Formula	Space group	System	lab value	Method	Result
copper(II) arsenate	P-1	-	Cu3(AsO4)2 (lammerite, P21/c): refractive index 1.9 (at 589 nm)	r2SCAN+U	calculated Kane energy of the transition across the least direct gap 0.00 eV; calculated height of the onset of absorption above the band gap 0.23 eV; birefringence at 589 nm 0.333; refractive index at 589 nm 2.21
Sr2ScO3Cl	P4/nmm	ε = +3% along [110], all other strain components zero	-	r2SCANh	calculated band gap 5.3 eV
SrNi3Si2	P6_3/mmc	-	-	r²SCAN	colour CIELAB (L*) 76; colour CIELAB (a*) 3; colour CIELAB (b*) 13; colour CIELAB (C*) 14
L12 ZrRh3	-	(111) biaxial strain, ε = +3.6%	unstrained ZrRh3 (Pm-3m): volume 15.06 Å³/atom (diffraction)	LDA	volume 15 Å³/atom
Gd11Y5O24 (110) surface	C2	YO3-terminated, with 2 Gd beneath, from the bulk band edges	-	HSE	surface electron affinity 0.3 eV
Nb3SeI3Br4	P3m1	at 600 K	-	r2SCAN+rVV10	lattice thermal conductivity 1.4 W/(m K); isotopically pure lattice thermal conductivity 1.4 W/(m K); lattice thermal conductivity in 100 nm grains 1.1 W/(m K); lattice thermal diffusivity 0.99 mm²/s; isochoric heat capacity 1.45 MJ/(m³ K); heat capacity weighted anharmonic linewidth percent of frequency 2.2
Eu5Pd2	C2/c	-	-	r²SCAN	formation energy -0.5 eV/atom
ScMg5Pd2	Immm	-	-	r²SCAN	nearest neighbours (Mg–Pd) 2.70 Å; nearest neighbours (Mg–Mg) 2.88 Å; nearest neighbours (Sc–Pd) 2.89 Å